Simulation summary

- Pb2RbI2Br3 [I-42m]: vdW-DF3-opt2 net magnetic moment μ 0.00 μ_B/atom
- IrNa2Cs2O4 [C2/m]: DFT-r2SCAN ratio of bulk modulus to shear modulus 3.00, longitudinal wave velocity 3.48 km/s, transverse wave speed c_T 1.67 km/s, v_m 1.88 km/s, Debye temperature (Θ_D) 212 K, minimal lattice thermal conductivity (k_min) 0.55 W/mK
- GaIrTiMg [F-43m], at 600 kelvin: DFT-r2SCAN 50% thermal conductivity accumulation frequency 56 cm^-1, 90% thermal conductivity accumulation frequency 137 cm^-1
- CaB4O7 [Pmn2_1], B monovacancy (VB), 4b position, fractional coordinates 0.25, 0.82, 0.02, optimal growth conditions for forming the defect: r2SCAN with HSE06 band edges (remark: further charges may be stable) defect formation energy at the valence band maximum (q = -3) 12.72 eV
- BaCo2P2O8 [P2_1/c]: r2SCAN+U shear modulus 29.0 GPa, Young's modulus 75.9 GPa, Poisson ratio 0.31, density ρ 3.94 g/cc, hydrostatic bulk modulus 61.7 GPa, universal anisotropic index 0.77
- Ba3P2 [I-42d]: r2SCAN+rVV10 E_hull 0.0 meV atom⁻¹, cohesive energy per atom 4.01 eV/atom, density ρ 4.50 g/cc
- TaLiNa2S4 [P-42m], substitutional Zr impurity at the Ta site (ZrTa), 1 out of 4: DFT-PBEsol substitutional energy 1.01 eV
- ScBiSbInO6 [R3], at 4 GPa: DFT-PBEsol mean atomic volume 13.4 Å^3/atom
- TaNb11 [Cmmm]: OFR2 average DOS within approximately ±0.4 eV of the Fermi level 1.440 states/eV per atom
- HfGeO4 [I41/amd]: DFT-r2SCAN band-gap shift per unit pressure 33.3 meV/GPa, theoretical volumetric deformation potential of the energy gap -7.30 eV, theoretical derivative of the smallest direct gap with respect to ln V -7.30 eV, hydrostatic bulk modulus 219 GPa; vs observed: HfGeO4 (I41/a): bulk modulus 242 GPa (high-pressure angle-dispersive powder X-ray diffraction)
- K3AgMn2Cl8 [P-3m1]: r2SCAN+U+rVV10 net magnetic moment μ 0.00 μ_B/atom
- Sc9ZrIn2 [P4/mmm]: DFT-r2SCAN mean atomic volume 23.6 Å^3/atom